La4P3F (Cmmm)
functional: r2SCAN+rVV10
ΔE_hull: 44 meV atom⁻¹
cohesive energy: 5.64 eV atom⁻¹
total density of states (TDOS) at EF: 0.39 per eV per atom
bare linear specific-heat coefficient γb: 7.36 mJ/(mol K²)
mass density: 5.44 g/cm3

orthorhombic Co2CrTi3 (Cmmm)
functional: r²SCAN
ΔE_hull: 52 meV atom⁻¹
cohesive energy: 4.72 eV atom⁻¹
total density of states (TDOS) at EF: 0.77 per eV per atom
bare linear specific-heat coefficient γb: 10.86 mJ/(mol K²)
mass density: 6.40 g/cm3

tetragonal Ni4Sr2GeP3 (P-4m2)
functional: r²SCAN
ΔE_hull: 82 meV atom⁻¹
cohesive energy: 4.35 eV atom⁻¹
total density of states (TDOS) at EF: 0.57 per eV per atom
bare linear specific-heat coefficient γb: 13.5 mJ/(mol K²)
mass density: 6.07 g/cm3

La6Co2Au (Immm)
functional: r²SCAN
ΔE_hull: 49 meV atom⁻¹
cohesive energy: 4.25 eV atom⁻¹
total density of states (TDOS) at EF: 0.83 per eV per atom
bare linear specific-heat coefficient γb: 17.64 mJ/(mol K²)
mass density: 7.57 g/cm3
formation energy per atom including spin-orbit coupling: -0.206 eV atom⁻¹

trigonal Cr3Se4 (P-3m1)
functional: r2SCAN+rVV10
ΔE_hull: 67 meV atom⁻¹
cohesive energy: 3.91 eV atom⁻¹
total density of states (TDOS) at EF: 0.31 per eV per atom
bare linear specific-heat coefficient γb: 5.11 mJ/(mol K²)
mass density: 5.65 g/cm3
lab value: Cr3Se4 (monoclinic, NiAs-related, C2/m): density = 5.818 g/cm³ (X-ray density, X-ray diffraction)

tetragonal Ru2MoHf3 (P4/mmm)
functional: r²SCAN
ΔE_hull: 55 meV atom⁻¹
cohesive energy: 6.78 eV atom⁻¹
total density of states (TDOS) at EF: 0.64 per eV per atom
bare linear specific-heat coefficient γb: 9.06 mJ/(mol K²)
mass density: 13.36 g/cm3
formation energy per atom including spin-orbit coupling: -0.571 eV atom⁻¹

tetragonal Ta2Se (P4/nmm)
functional: r2SCAN+rVV10
ΔE_hull: 0.0 meV atom⁻¹
cohesive energy: 7.00 eV atom⁻¹
total density of states (TDOS) at EF: 0.62 per eV per atom
bare linear specific-heat coefficient γb: 4.38 mJ/(mol K²)
mass density: 12.94 g/cm3
formation energy per atom including spin-orbit coupling: -0.540 eV atom⁻¹
lab value: Sommerfeld coefficient = 12.39 mJ/(mol K²) (from the low-temperature heat capacity, on a polycrystal)

trigonal Rh3Mg2Y (P-3m1)
functional: r²SCAN
ΔE_hull: 8 meV atom⁻¹
cohesive energy: 4.60 eV atom⁻¹
total density of states (TDOS) at EF: 0.48 per eV per atom
bare linear specific-heat coefficient γb: 6.78 mJ/(mol K²)
mass density: 7.48 g/cm3